DFT results

crystal & space group & case & experimental value & theory & remark & result \\
\hline
Ti2GaAl & Fm-3m & - & - & DFT (PBEsol) & - & density of states N(E) averaged over approximately EF ± 0.2 eV 1.266 states/eV per atom; ⟨vF⟩ 2.516 10⁵ m/s \\
ScHf2Cu3 & P4/mmm & at the lattice parameters of ScHf2Rh3 & - & TM & doubtful: the cell isn't fully relaxed & density of states N(E) averaged over approximately EF ± 0.2 eV 1.144 states/eV per atom \\
LaZr2Ir2 & I4/mmm & on the lattice of LaTa2Ir2 & - & vdW-DF2 & - & density of states N(E) averaged over approximately EF ± 0.2 eV 0.753 states/eV per atom \\
Al5N2As3 & Imm2 & - & - & DFT-LDA & - & density of states N(E) averaged over approximately EF ± 0.2 eV 0.055 states/eV per atom \\
BaAlBr6 & Fm-3m & at 1.5 GPa & - & DFT (r2SCAN) & - & density of states N(E) averaged over approximately EF ± 0.2 eV 1.213 states/eV per atom \\
L12 CrPt3 & - & - & ordered moment 2.88 μB (for Cr, polarized neutron diffraction) & v2-sregTM & - & density of states N(E) averaged over approximately EF ± 0.2 eV 1.189 states/eV per atom; spin polarization ratio near the Fermi energy 51.83 %; largest atomic spin magnetic moment 2.824 Bohr magnetons \\
Ag7Al3 & P-1 & (001) slab, 14.0 Å thick film & - & optB88-vdW & - & density of states N(E) averaged over approximately EF ± 0.2 eV 0.338 states/eV per atom \\
PtNb2Se6 & C2/m & - & - & r2SCAN+D3(BJ) & - & density of states N(E) averaged over approximately EF ± 0.2 eV 0.509 states/eV per atom \\
CaAuZn3 & Cmcm & (110) surface, 20.5 Å film & - & vdW-DF3-opt2 & - & density of states N(E) averaged over approximately EF ± 0.2 eV 0.477 states/eV per atom \\
half-Heusler ScPtSn & - & - & - & MS-PBEl & - & density of states N(E) averaged over approximately EF ± 0.2 eV 0.831 states/eV per atom; ⟨vF⟩ 3.855 10⁵ m/s \\
ZrSnSSe3 & Cm & - & - & DFT-LDA & - & density of states N(E) averaged over approximately EF ± 0.2 eV 0.250 states/eV per atom \\
NiRhF6 & R-3 & - & - & DFT-LDA & - & density of states N(E) averaged over approximately EF ± 0.2 eV 0.867 states/eV per atom; spin polarization ratio near the Fermi energy -42.78 %; largest atomic spin magnetic moment 1.664 Bohr magnetons \\